At the DFT-r2SCAN level, Cu7Fe10MnO24 (No. 12) shows a net magnetic moment μ of 0.00 μ_B/atom.
According to r2SCAN+U, LuTiO3 (Pnma) has an average spin moment per Ti atom including induced moments of 1 μ_B.
According to DFT-r2SCAN, ScMg3Ag2 (Pmc21) has a shear modulus of 21.9 GPa, a Young's modulus E of 58.3 GPa, a Poisson ratio of 0.33, a density of 4.57 g/cc, a K of 56.5 GPa and an elastic anisotropy index Aᵁ of 1.1.
At the r2SCAN+rVV10 level, La3BiO (Pm-3m) shows a plasma frequency of 5.16 eV, a r.m.s. Fermi speed of 5.09 ×10⁵ m/s and a λ × ρ0 of 9.99 ×10⁻¹⁶ Ω m².
At the r2SCAN with spin–orbit coupling level, conduction electrons in antifluorite Na2S (No. 225) shows a S at carrier concentration 1e+18 cm⁻³ and T = 600 K of -435 uV/K, a S at carrier concentration 1e+19 cm⁻³ and T = 600 K of -243 uV/K and a S at carrier concentration 1e+20 cm⁻³ and T = 600 K of -87 uV/K.
According to DFT-r2SCAN, Ni3Pd3Sc2 (No. 47) has a formation energy from the elements of -0.58 eV atom⁻¹.
According to DFT-HSE06, Br9CaK3Mn2 (No. 164) has a computed Eg of 4.85 eV.
According to DFT-r2SCAN, CSe5Zr4 (No. 12) has a shear modulus of 49.3 GPa, a Young's modulus E of 119 GPa, a Poisson ratio of 0.21, a density of 5.96 g/cc, a K of 67.7 GPa and an elastic anisotropy index Aᵁ of 0.29.
At the DFT-r2SCAN level, HfIrRhSn (No. 216) shows a net magnetic moment μ of 0.00 μ_B/atom.
According to revTPSS, scheelite-type CaMoO4 (remark: without LO-TO splitting) has an ω_max(Γ) of 869 cm^-1. Measurements on it find a highest zone-centre phonon of 877 cm⁻¹ (Raman spectroscopy).
According to r2SCAN+U, Mg6ZnVO8 (P4/mmm) has a net magnetic moment μ of 0.00 μ_B/atom.
At the DFT-r2SCAN level, BaGaInPt2 (No. 129) shows a density of 10.5 g/cc.
According to DFT-r2SCAN, Si10TaW4 (No. 139) has a stiffness coefficient c11 of 401 GPa, a stiffness coefficient c12 of 142 GPa, a stiffness coefficient c13 of 101 GPa, a stiffness coefficient c33 of 552 GPa, a stiffness coefficient c44 of 219 GPa and a stiffness coefficient c66 of 213 GPa.
At the DFT-r2SCAN level, BiHfTi4 (No. 12) shows a stiffness coefficient c46 of -0.1 GPa.
At the r2SCAN+rVV10 level, CuPd(110) on a Sr2TiO4(001) substrate shows an interface distance d_int of 2.40 Å.
According to DFT-r2SCAN, Cl3Tl (No. 12) has a r2SCAN band gap without spin-orbit coupling of 2.56 eV.
At the HSE06, on the structure from r2SCAN level, breyite (CaSiO3) (P-1) shows an ion-clamped dielectric constant from the HSE06 hybrid functional of 2.72.
According to DFT-r2SCAN, LaRu2Sn2Y (No. 8) (remark: metallic, and in good metals electrons carry most of the heat) has a bulk modulus divided by modulus of rigidity of 2.02, a longitudinal elastic wave velocity (vl) of 4.03 km/s, a shear sound velocity of 2.20 km/s, a Debye velocity of 2.45 km/s, a ΘD of 256 K and a minimum lattice thermal conductivity κ_min of 0.57 W/m-K.
At the r2SCAN+rVV10 level, a sheet of Ta2CSeTe shows an electronic density of states near the Fermi level (within about 0.2 eV) of 0.186 states/eV per atom.
At the r2SCAN+rVV10 level, Cmcm ScSi(010) on Fm-3m Al(100) shows an interface separation energy of 1.81 J/m², a closest atomic contact across the interface of 2.64 Å and a work function difference (ScSi minus Al) of -1.70 eV.
According to r2SCAN+rVV10, P41212 TeO2(100) with a C2/c Y2SiO5(11-1) overlayer has an interface separation energy of 1.02 J/m², a closest atomic contact across the interface of 2.06 Å and an interface dipole potential of 0.14 eV.
According to DFT-r2SCAN, AlBa5Ir2O11 (No. 62) has a stiffness coefficient c11 of 128 GPa, a stiffness coefficient c12 of 60.6 GPa, a stiffness coefficient c13 of 56.6 GPa, a stiffness coefficient c22 of 164 GPa, a stiffness coefficient c23 of 61.3 GPa and a stiffness coefficient c33 of 166 GPa.
According to DFT-r2SCAN, EuIrSi3 (No. 107) has a compressive thermal stress along a per unit temperature rise in a fixed cell at room temperature of 3.6 MPa/K, a temperature derivative of thermal pressure in the b direction at room temperature of 3.6 MPa/K and a thermal pressure slope ∂Pth/∂T along c at room temperature of 3.2 MPa/K.
According to DFT-r2SCAN, As7V12 (No. 174) has a net magnetic moment μ of 0.03 μ_B/atom.